DFT results

Sc2Co2AgZn5 [P4/mbm] by r2SCAN meta-GGA → volume 15 Å³ per atom
ZrAuIn [F-43m] by PET-OMat-S (machine-learned potential) → volume 23 Å³ per atom
Y12Cu6Al [Im-3] by r2SCAN meta-GGA → volume 25 Å³ per atom
ThNiAl [P-62m] by r2SCAN meta-GGA → volume 19 Å³ per atom
gamma-Cu3Sn, at 8 GPa by MACE-MPA-0 (machine-learned potential) → volume 14 Å³ per atom; vs experimental value: Cu3Sn (Cmcm) at ambient pressure: volume 14.29 Å³/atom (293 K, diffraction)
MnAl3 [P42/mnm], +1.6% biaxial strain in the (001) plane by DFT (PBEsol) → volume 16 Å³ per atom
Cs2ThBr5I [I4mm], +0.8% uniaxial strain along [100] by PET-MAD-S 1.6 (machine-learned potential) → volume 41 Å³ per atom
BaAl2Ge2 [P-3m1] by r2SCAN meta-GGA → volume 25 Å³ per atom; vs experimental value: BaAl2Ge2 (I4/mmm): volume 23.56 Å³/atom (diffraction)
RaAg [P63/mmc] by r2SCAN+rVV10 → volume 43 Å³ per atom
Ti4BN2 [Cmcm] by r2SCAN meta-GGA → volume 11 Å³ per atom
RbPu3F10 [C2/m] by r2SCAN+U → volume 16 Å³ per atom
Hf4TiS6Se4 [P3m1] by r2SCAN+D3(BJ) → volume 23 Å³ per atom